Calculated properties

crystal	symmetry	system	method	result	experiment
Sn2TeI2	R-3m	temperature: 300	self-consistent phonons (a learned potential corrected by r2SCAN+rVV10, on DFT's structure as the potential relaxed it when warm)	SCPH lowest static phonon frequency of the superlattice at 300 K with an interatomic potential corrected to the r2SCAN level 11 cm^-1; SCPH static frequency of the lowest cell-doubling phonon at 300 K with an r2SCAN-corrected MLIP 11 cm^-1; static ω(Γ) of the lowest optical branch at T = 300 K (SCPH, ML potential corrected to r2SCAN) 41 cm^-1; static frequency of the lowest zone-center optical phonon, if polar, at 300 K (SCPH, r2SCAN-corrected potential) 41 cm^-1; anharmonicity score σ^A with quantum zero-point fluctuations at 300 K from SCPH using an r2SCAN-corrected machine-learned potential 0.37; SCPH atomic volume at 300 K using an r2SCAN-corrected potential 38.00 Å³ per atom	-
alpha-silver gallate	-	temperature: 300	self-consistent phonons (a learned potential corrected by r2SCAN, on DFT's structure as the potential relaxed it when warm)	SCPH lowest static phonon frequency of the superlattice at 300 K with an interatomic potential corrected to the r2SCAN level 27 cm^-1; SCPH static frequency of the lowest cell-doubling phonon at 300 K with an r2SCAN-corrected MLIP 27 cm^-1; static ω(Γ) of the lowest optical branch at T = 300 K (SCPH, ML potential corrected to r2SCAN) 77 cm^-1; static frequency of the lowest zone-center optical phonon, if polar, at 300 K (SCPH, r2SCAN-corrected potential) 77 cm^-1; anharmonicity measure σ at 300 K from SCPH with an r2SCAN-corrected potential 0.23; SCPH atomic volume at 300 K using an r2SCAN-corrected potential 12.10 Å³ per atom	AgGaO2 (Pna21): volume = 13.59 Å³/atom (293 K, diffraction)
Ca3SbP	Pnma	temperature: 300	self-consistent phonons (a learned potential corrected by r2SCAN, on DFT's structure as the potential relaxed it when warm)	SCPH lowest static phonon frequency of the superlattice at 300 K with an interatomic potential corrected to the r2SCAN level 35 cm^-1; SCPH static frequency of the lowest cell-doubling phonon at 300 K with an r2SCAN-corrected MLIP 35 cm^-1; static ω(Γ) of the lowest optical branch at T = 300 K (SCPH, ML potential corrected to r2SCAN) 44 cm^-1; anharmonicity measure σ at 300 K from SCPH with an r2SCAN-corrected potential 0.23; SCPH atomic volume at 300 K using an r2SCAN-corrected potential 31.07 Å³ per atom; vibrational free energy F_vib at T = 300 K (SCPH, r²SCAN-corrected ML potential) -29.9 meV/atom	-
LaBeGeH	P3m1	temperature: 300	self-consistent phonons (a learned potential corrected by r2SCAN, on DFT's structure as the potential relaxed it when warm)	SCPH lowest static phonon frequency of the superlattice at 300 K with an interatomic potential corrected to the r2SCAN level 59 cm^-1; SCPH static frequency of the lowest cell-doubling phonon at 300 K with an r2SCAN-corrected MLIP 103 cm^-1; static ω(Γ) of the lowest optical branch at T = 300 K (SCPH, ML potential corrected to r2SCAN) 153 cm^-1; static frequency of the lowest zone-center optical phonon, if polar, at 300 K (SCPH, r2SCAN-corrected potential) 153 cm^-1; anharmonicity measure σ at 300 K from SCPH with an r2SCAN-corrected potential 0.33; SCPH atomic volume at 300 K using an r2SCAN-corrected potential 16.17 Å³ per atom	-